| Formula | Space group | Case | experiment | Theory | Remark | Result |
|---|---|---|---|---|---|---|
| amorphous Sn78Zn15Ga7 oxide | - | - | - | r2SCAN+rVV10 | a learned potential made the glass | average Born effective charge of Ga 3.08 e; average Born effective charge of O -2.07 e; average Born effective charge of Sn 4.10 e; average Born effective charge of Zn 2.25 e |
| δ-TaNi$_{3}$ | - | - | - | r²SCAN | - | L* 79; CIELAB a* (+ red, − green) 0.00; b* -2; chroma (C*$_{ab}$) 2 |
| Ir1 O12 Y6 | No. 148 | - | - | r²SCAN | - | calculated band gap 1.07 eV |
| Sc6 Se5 Te1 | No. 12 | (10$\bar{1}$) surface | - | r²SCAN | - | H$_{2}$ adsorption energy ΔE$_{ads}$ in the molecular state from r2SCAN -0.16 eV |
| crystalline Nb$_{3}$WC$_{4}$ gate electrode on a-Al$_{2}$O$_{3}$, with 7 interfacial O atoms per nm² | - | - | - | r2SCAN with HSE06 band edges | a learned potential made the glass; doubtful | Schottky barrier Φ$_{p}$ 3.704 eV |
| La2 P1 Pt1 | No. 166 | - | - | r2SCAN+rVV10 | - | mean La Bader volume 22.1 Å^3; mean Pt Bader volume 32.8 Å^3; mean P Bader volume 31.5 Å^3 |
| Ge4 Ir1 Ni15 | No. 123 | - | - | r²SCAN | - | mean Ni Bader volume 10.5 Å^3; mean Ir Bader volume 15.9 Å^3; mean Ge Bader volume 12.5 Å^3 |
| Cu(111) on Li$_{2}$O(111) (antifluorite type) | - | - | - | r2SCAN+rVV10 with HSE06 band edges | - | Schottky barrier Φ$_{n}$ 5.10 eV |
| S2 Sc3 Se2 | No. 12 | - | - | r²SCAN | - | percent expansion of the a axis for 1% volume expansion 0.35; percent change in lattice parameter b per 1% change in volume 0.30; relative change in cell parameter c (%) for a relative volume change of 1% 0.38 |
| CaCo2O4 | Pnma | interstitial Co, in the growth that favours it most | - | r2SCAN with HSE06 band edges | - | formation energy with the Fermi level at midgap 5.41 eV |
| H2HgNCl | Pmma | sheet, 2 layers | - | HSE06+D3 | - | energy of cleavage 1.57 J m-2 |
| GaTe | Fmm2 | - | GaTe (P63/mmc): smallest direct gap = 1.45 eV (film, optical transmission) | HSE12 | - | calculated lowest direct band-gap energy E$_{dir}$ 1.764 eV |
| Pd5 Pt7 | No. 12 | - | - | r²SCAN | - | DOS at the Fermi level 1.38 per eV per atom |
| B2 Nb1 W1 | No. 26 | - | - | r²SCAN | - | optical absorption per unit volume of a small spherical particle in water between 400 and 700 nm 15 μm²/μm³; optical absorption per unit volume of a small spherical particle in water between 700 and 1350 nm 4.8 μm²/μm³ |
| C15 MgCu$_{2}$ | - | - | bulk modulus = 87.99 GPa (298 K, adiabatic) | r2SCAN+rVV10 | - | bulk elastic modulus 107 GPa |
| In2 Rh3 Y1 | No. 164 | - | - | r²SCAN | - | bare plasma frequency ω$_{pl}$ 2.89 eV; root mean square (RMS) electron velocity on the Fermi surface 4.64 ×10⁵ m/s; ρ$_{0}$ × λ 30.0 ×10⁻¹⁶ Ω m²; minimum plasma frequency 2.11 eV; maximum Drude plasma frequency 3.21 eV; product of resistivity and electron mean free path along the most favourable axis 24.7 ×10⁻¹⁶ Ω m² |